Crystal; Symmetry; System; Theory; Remark; Result; measured
Mn2As3; C2/m; -; r²SCAN; -; bulk modulus 63 GPa; -
Ho2CuB4O10; P21/c; at 300 K; r²SCAN; -; "frequency below which heat is carried in 100 nm grains (50%) 86 cm-1; frequency below which heat is carried in 100 nm grains (90%) 460 cm-1"; -
BaPt2SnBi; P2_1/m, monoclinic; -; r2SCAN+rVV10; -; "reflectance (450 nm) 40 %; reflectance (550 nm) 54 %; reflectance (633 nm) 57 %; reflectance (650 nm) 57 %"; -
SiS2; P21/c; -; r2SCAN+rVV10; -; theoretical least direct gap 3.57 eV; -
amorphous 52.7Al2O3·24.4ZrO2·15.3TiO2·7.6HfO2; -; -; r2SCAN+rVV10; a learned potential made the glass; "harmonic heat capacity (500 K) 0.770 J/(g K); harmonic heat capacity (600 K) 0.806 J/(g K)"; -
kesterite Cu2ZnSnS4; -; -; MACE-MPA-0 (machine-learned potential); -; volume 20 Å³ per atom; volume = 20.02 Å³/atom (293 K, diffraction)
V3Cr4; R3m; (11-20) surface, 10.1 Å film; r2SCAN+rVV10; doubtful: it includes the strain energy of another functional's geometry; surface energy 3.5 J/m²; -
B2 NiAl; -; -; vdW-DF3-opt2; -; "elastic constant C33 216 GPa; elastic constant C44 118 GPa; elastic constant C66 118 GPa"; C44 = 112 GPa (B2, single crystal, 298 K)
Sr2Zn4AlGaGe2; Amm2, orthorhombic; -; PBEsol+D3(BJ); -; density of states within about 0.4 eV of the Fermi level 0.229 states/eV per atom; -
SrTe; P6_3/mmc, hexagonal; pressurized to 4.5 GPa; HSE06; -; change in volume -10.10 %; -
Mg2BiN; R-3m; -; r2SCAN+rVV10; -; "density 6.48 g/cm³; energy above competing phases 23 meV/atom; cohesive energy 3.40 eV/atom; states at Fermi level 0.10 per eV per atom"; -
BiZn2VO6; P-1, triclinic; -; r²SCAN; -; "electrons per atom (filled shells, V 3d) 2.9; band centre from the valence band top (filled shells, V 3d) -3.62 eV; electrons per atom (filled shells, O 2p) 5.0; band centre from the valence band top (filled shells, O 2p) -2.65 eV"; -